Calculated properties

Ga2MgPd2Sr [P-3m1, No. 164] | r2SCAN meta-GGA | energy above hull (E_hull) 6 meV atom⁻¹ | E_coh per atom 3.60 eV per atom | total density of states (TDOS) at E_F 0.47 per eV per atom | band-structure Sommerfeld coefficient γ_band 6.60 mJ/(mol K²) | ρ 6.28 g/cc
Ti2ReB2 [P4/mbm] | r2SCAN meta-GGA | energy above hull (E_hull) 0.0 meV atom⁻¹ | E_coh per atom 6.76 eV per atom | total density of states (TDOS) at E_F 0.21 per eV per atom | band-structure Sommerfeld coefficient γ_band 2.50 mJ/(mol K²) | ρ 9.06 g/cc | SOC-corrected formation energy -0.892 eV per atom
FeMg15 [P-6m2, No. 187] | r2SCAN meta-GGA | energy above hull (E_hull) 75 meV atom⁻¹ | E_coh per atom 1.82 eV per atom | total density of states (TDOS) at E_F 0.47 per eV per atom | band-structure Sommerfeld coefficient γ_band 17.9 mJ/(mol K²) | ρ 2.02 g/cc
Na2NbO6Ru [P2_1/c, No. 14] | r2SCAN meta-GGA | energy above hull (E_hull) 10 meV atom⁻¹ | E_coh per atom 5.26 eV per atom | total density of states (TDOS) at E_F 0.03 per eV per atom | band-structure Sommerfeld coefficient γ_band 0.6 mJ/(mol K²) | ρ 4.95 g/cc
CsCoCl3 (cesium cobalt trichloride) [P6_3/mmc, No. 194] | r²SCAN+U+rVV10 | S_vib at 50 K 30.5 J/(mol K) | S_vib at 100 K 78.0 J/(mol K) | S_vib at 200 K 148.5 J/(mol K) | S_vib at 298 K 195.0 J/(mol K) | S_vib at 600 K 280.0 J/(mol K) | S_vib at 1000 K 343.0 J/(mol K)
Au3Mg5Zn [P6_3/mcm, No. 193] | r2SCAN meta-GGA | energy above hull (E_hull) 36 meV atom⁻¹ | E_coh per atom 2.71 eV per atom | total density of states (TDOS) at E_F 0.30 per eV per atom | band-structure Sommerfeld coefficient γ_band 6.30 mJ/(mol K²) | ρ 7.97 g/cc | SOC-corrected formation energy -0.466 eV per atom
CMn2Sb [P6_3/mmc, No. 194] | PBEsol+DMFT | γ_el 40.44 mJ/(mol K²)
amorphous 40.8In2O3·35.2SiO2·23.9MgO | r²SCAN+rVV10 (remark: a learned potential made the glass) | S_vib(300 K) 2.29 k_B per atom | vibrational zero-point energy 74.6 meV atom⁻¹
Mg4Rh3Pd [I4/mmm] | r2SCAN meta-GGA | energy above hull (E_hull) 0.0 meV atom⁻¹ | E_coh per atom 3.96 eV per atom | total density of states (TDOS) at E_F 0.43 per eV per atom | band-structure Sommerfeld coefficient γ_band 8.16 mJ/(mol K²) | ρ 7.13 g/cc
Co5In2Ni [I4/mmm, No. 139] | PBEsol+DMFT | γ_el 197.60 mJ/(mol K²)
CuHf4Mn3 [Pmmm, No. 47] | r2SCAN meta-GGA | energy above hull (E_hull) 134 meV atom⁻¹ | E_coh per atom 4.91 eV per atom | total density of states (TDOS) at E_F 1.05 per eV per atom | band-structure Sommerfeld coefficient γ_band 19.84 mJ/(mol K²) | ρ 11.33 g/cc | SOC-corrected formation energy -0.042 eV per atom
ordered SiSe1.5S0.5 [C2, No. 5] | PET-OMAD-S (machine-learned potential) | average linear thermal expansion coefficient at room temperature 20.78 ppm/K | thermodynamic Grüneisen parameter γ_th at room temperature 0.803 | C_P(T = 300 K) 66.48 J/(mol K) | entropy (298.15 K) 93.54 J/(mol K)
DyAl3(BO3)4 [R32] | harmonic phonons in HSE06 (as a correction to r²SCAN's) | vibrational entropy at 298 K (HSE06) 236 J/(mol K) | heat capacity at 298 K in the harmonic approximation (HSE06) 290 J/(mol K) | ω_upper/ω_lower of the lowest phonon gap (HSE06, 1 if none) 1.14 | highest Γ-point phonon frequency without LO-TO splitting (HSE06) 1369 cm^-1 | frequency of the most unstable phonon mode in HSE06 (negative, or 0 if all modes are stable) 0 cm^-1 | HSE06 frequency of the softest zone-centre optic mode (negative when imaginary) 75 cm^-1
HfNi15Si4 [P4/mmm] | r2SCAN meta-GGA | energy above hull (E_hull) 19 meV atom⁻¹ | E_coh per atom 5.17 eV per atom | total density of states (TDOS) at E_F 0.46 per eV per atom | band-structure Sommerfeld coefficient γ_band 21.8 mJ/(mol K²) | ρ 8.97 g/cc | SOC-corrected formation energy -0.431 eV per atom
AlSe [P-6m2] | r²SCAN+rVV10 | isochoric heat capacity C_V at T = 50 K 13.4 J/(mol K) | isochoric heat capacity C_V at T = 100 K 25.8 J/(mol K) | isochoric heat capacity C_V at T = 200 K 39.6 J/(mol K) | isochoric heat capacity C_V at T = 298 K 44.6 J/(mol K) | isochoric heat capacity C_V at T = 600 K 48.4 J/(mol K) | isochoric heat capacity C_V at T = 1000 K 49.4 J/(mol K)
MgSi [Pnma, No. 62] | r2SCAN meta-GGA | energy above hull (E_hull) 116 meV atom⁻¹ | E_coh per atom 3.23 eV per atom | total density of states (TDOS) at E_F 0.27 per eV per atom | band-structure Sommerfeld coefficient γ_band 1.26 mJ/(mol K²) | ρ 2.31 g/cc
stibnite Sb2S3 [Pnma] | r²SCAN+rVV10 | S_vib at 50 K 26.5 J/(mol K) | S_vib at 100 K 67.0 J/(mol K) | S_vib at 200 K 132.5 J/(mol K) | S_vib at 298 K 177.5 J/(mol K) | S_vib at 600 K 261.5 J/(mol K) | S_vib at 1000 K 324.5 J/(mol K) [lab value: standard entropy = 182 J/(mol K) (stibnite, 298.15 K)]
Au10BaPd2 [Fmmm, No. 69] | r2SCAN meta-GGA | energy above hull (E_hull) 25 meV atom⁻¹ | E_coh per atom 3.67 eV per atom | total density of states (TDOS) at E_F 0.29 per eV per atom | band-structure Sommerfeld coefficient γ_band 9.0 mJ/(mol K²) | ρ 15.4 g/cc | SOC-corrected formation energy -0.248 eV per atom
MnRuRhGe [F-43m] | r2SCAN meta-GGA | energy above hull (E_hull) 13 meV atom⁻¹ | E_coh per atom 5.17 eV per atom | total density of states (TDOS) at E_F 0.33 per eV per atom | band-structure Sommerfeld coefficient γ_band 3.12 mJ/(mol K²) | ρ 10.16 g/cc
Co2SnZr2 [Cmmm, No. 65] | r2SCAN meta-GGA | energy above hull (E_hull) 48 meV atom⁻¹ | E_coh per atom 5.19 eV per atom | total density of states (TDOS) at E_F 0.65 per eV per atom | band-structure Sommerfeld coefficient γ_band 7.65 mJ/(mol K²) | ρ 7.87 g/cc | SOC-corrected formation energy -0.373 eV per atom
Al2Ti [Cmmm, No. 65], at 4.5 GPa | PBEsol+DMFT | γ_el 3.048 mJ/(mol K²)
AgBiZrS4 [Imma] | r2SCAN meta-GGA | isochoric heat capacity C_V at T = 50 K 57.4 J/(mol K) | isochoric heat capacity C_V at T = 100 K 107.8 J/(mol K) | isochoric heat capacity C_V at T = 200 K 150.5 J/(mol K) | isochoric heat capacity C_V at T = 298 K 162.4 J/(mol K) | isochoric heat capacity C_V at T = 600 K 171.5 J/(mol K) | isochoric heat capacity C_V at T = 1000 K 173.6 J/(mol K)
chalcopyrite AgGaS2 [I-42d] | r2SCAN meta-GGA | bulk modulus B at room temperature 66 GPa | constant-pressure heat capacity at room temperature 91.6 J/(mol K) | gravimetric heat capacity (T = 300 K) 0.378 J/g·K [lab value: bulk modulus = 60 GPa (give or take 8, by high-pressure x-ray diffraction), heat capacity = 97.6 J/(mol K) (292 K)]
Mn3Te8 [R-3, No. 148] | r²SCAN+rVV10 | energy above hull (E_hull) 40 meV atom⁻¹ | E_coh per atom 3.06 eV per atom | total density of states (TDOS) at E_F 0.38 per eV per atom | band-structure Sommerfeld coefficient γ_band 9.9 mJ/(mol K²) | ρ 6.32 g/cc | SOC-corrected formation energy -0.293 eV per atom
Na2MnP2O7 (sodium manganese pyrophosphate) [P-1, No. 2] | r²SCAN+U | isochoric heat capacity C_V at T = 50 K 44 J/(mol K) | isochoric heat capacity C_V at T = 100 K 103 J/(mol K) | isochoric heat capacity C_V at T = 200 K 172 J/(mol K) | isochoric heat capacity C_V at T = 298 K 209 J/(mol K) | isochoric heat capacity C_V at T = 600 K 263 J/(mol K) | isochoric heat capacity C_V at T = 1000 K 284 J/(mol K)
Au2Ba7In2 [Cmmm, No. 65] | r2SCAN meta-GGA | energy above hull (E_hull) 86 meV atom⁻¹ | E_coh per atom 2.81 eV per atom | total density of states (TDOS) at E_F 1.02 per eV per atom | band-structure Sommerfeld coefficient γ_band 26.5 mJ/(mol K²) | ρ 5.44 g/cc | SOC-corrected formation energy -0.461 eV per atom
Au3Ga4InSr2 [P-4m2, No. 115] | r2SCAN meta-GGA | energy above hull (E_hull) 9 meV atom⁻¹ | E_coh per atom 3.37 eV per atom | total density of states (TDOS) at E_F 0.39 per eV per atom | band-structure Sommerfeld coefficient γ_band 9.2 mJ/(mol K²) | ρ 8.80 g/cc | SOC-corrected formation energy -0.625 eV per atom
CaAg6Au6 [Immm] | r2SCAN meta-GGA | energy above hull (E_hull) 50 meV atom⁻¹ | E_coh per atom 3.25 eV per atom | total density of states (TDOS) at E_F 0.28 per eV per atom | band-structure Sommerfeld coefficient γ_band 8.7 mJ/(mol K²) | ρ 12.48 g/cc | SOC-corrected formation energy -0.196 eV per atom
W2MoPt [P4/mmm] | GGA-PBEsol | lowest zone-centre optic mode frequency (negative when imaginary) 127.2 cm^-1 | average linear thermal expansion coefficient at room temperature 6.556 ppm/K | thermodynamic Grüneisen parameter γ_th at room temperature 2.322 | C_P(T = 300 K) 99.12 J/(mol K) | entropy (298.15 K) 147.36 J/(mol K)
CuGa2LaRu [P4/nmm, No. 129] | r2SCAN meta-GGA | energy above hull (E_hull) 33 meV atom⁻¹ | E_coh per atom 4.44 eV per atom | total density of states (TDOS) at E_F 0.57 per eV per atom | band-structure Sommerfeld coefficient γ_band 6.75 mJ/(mol K²) | ρ 7.87 g/cc
Sr2RhPt3Si4 [P-4m2] | PBEsol+DMFT | γ_el 14.35 mJ/(mol K²)
amorphous Co70B25Ga5 | r2SCAN meta-GGA (remark: a learned potential made the glass) | S_vib(300 K) 2.90 k_B per atom | vibrational zero-point energy 51.6 meV atom⁻¹